Computed values

orthorhombic BaSnS2 (Pnma) was studied in r²SCAN+rVV10, where its electron mass (along b) equals 0.30 m_e, its electron mass (along c) equals 1.3 m_e and its electron mass (along a) equals 2.5 m_e.
A 2D form of monoclinic Pb2CdO2I2 (C2/m) (1 layer) was studied in rVV10, where its surface ionization energy equals 5.76 eV.
Within PET-OMat-S (machine-learned potential), Hf2ZrNi4Sb4 (I-42m) is found to have an elastic constant C44 of 50.40 GPa, a Poisson's ratio (Hill average) of 0.272, a longitudinal speed of sound in a polycrystal of 4.545 km/s, a transverse speed of sound in a polycrystal of 2.545 km/s and an elastic Debye temperature of 309.7 K.
In the lab, NaNbO3 (Pbcm) shows a smallest direct gap of 4.45 eV (295 K, spectroscopic ellipsometry). Within HSE06, P-phase NaNbO3 is found to have a computed least direct gap of 3.87 eV.
Within PBEsol, orthorhombic Li3AuI4 (Amm2) is found to have a formation energy of -1.03 eV/atom.
PtCoO2(0001) covered by LaRh2(111) was studied in r²SCAN+rVV10, where its work of separation equals 4.09 J/m², its shortest distance across equals 2.00 Å and its contact potential equals -4.93 eV.
tetragonal Ga3PBi2 (P4/mmm) was studied in PET-OMAD-S (machine-learned potential), where its formation energy equals 0.11 eV/atom.
NdAuSn (P63/mmc) was studied in r²SCAN, where its field gradient Vzz (Sn) equals -5.06 ×10²¹ V/m² and its field gradient's asymmetry (Sn) equals 0.00.
R-3m CuRhO2(01-12) on Pnnm FeAs2(101) was studied in r²SCAN+rVV10 with HSE06 band edges, where its valence offset (film less substrate) equals -0.46 eV and its conduction offset (film less substrate) equals 0.51 eV.
La3AuGe3 (Imm2) was studied in r²SCAN, where its net magnetic moment equals 0.00 μB/atom.
Within r²SCAN, orthorhombic RuCuP (Pmn2_1) is found to have a reflectance (450 nm) of 45 %, a reflectance (550 nm) of 51 %, a reflectance (633 nm) of 51 % and a reflectance (650 nm) of 51 %.
Within r²SCAN, SnV4O12 (C2) (remark: signs depend on the cell's orientation) is found to have a piezoelectric stress coefficient (e34) of 0.16 C/m² and a piezoelectric stress coefficient (e36) of -0.15 C/m².
Within r²SCAN, tetragonal Co2FeAl(100) surface (P4/mmm) (terminated by 2 Co, with FeAl beneath) is found to have a work function of 4.12 eV.
Rb2Cu(SO4)2·6H2O (P21/c) was studied in r²SCAN, where its bulk modulus equals 27 GPa.
Within r²SCAN, rhombohedral In3VO6 (R-3) is found to have a volume of 12.4 Å³/atom.
cubic Sc3PdN (Pm-3m) was studied in r²SCAN, where its volume equals 16.7 Å³/atom.
Within PBEsol, monoclinic ordered Cd0.6Zn0.4S0.2Te0.8 (Cm) (at 2 GPa) is found to have a hole mass (harmonic mean over directions) of 0.182 m_e.
rhombohedral GaAl2BSb4 (R3m) was studied in r²SCAN+SOC, where its volume equals 26.5 Å³/atom.
hexagonal Ga2S3 (P6_1) (at 300 K) was studied in r²SCAN, where its median free path (heat carriers) equals 130 nm, its median speed (heat carriers) equals 2.4 km/s and its median lifetime (heat carriers) equals 43 ps.
cubic TiOs2Sn (Fm-3m) was studied in PET-MAD-S 1.6 (machine-learned potential), where its longitudinal speed of sound in a polycrystal equals 5.363 km/s, its transverse speed of sound in a polycrystal equals 3.145 km/s and its elastic Debye temperature equals 415.9 K.
orthorhombic Cd2GeP4 (Pnma) was studied in r²SCAN, where its mean electron effective mass equals 0.40 m_e.
Within derived from a search for surface states (r²SCAN+rVV10), InGa3N4 (Pmn21) (remark: may differ on a face or cut of like energy) is found to have a share of the crystal's semilocal gap that the face keeps of 83 %.
monoclinic Co5Pt7(001) surface (Cm) (CoPt2-terminated, with Co2Pt beneath and, on the other side, terminated by 3 Pt, with Co2Pt beneath) was studied in r²SCAN, where its mean surface energy equals 1.93 J/m² and its mean tensile surface stress averaged over directions equals 2.8 N/m.
Within r²SCAN, Ca3ScSn12 (P4/mmm) is found to have a field gradient Vzz (Sc) of -0.72 ×10²¹ V/m², a field gradient's asymmetry (Sc) of 0.00, a quadrupole coupling size (Sc) of 3.83 MHz and a highest NQR line (Sc) of 0.820 MHz.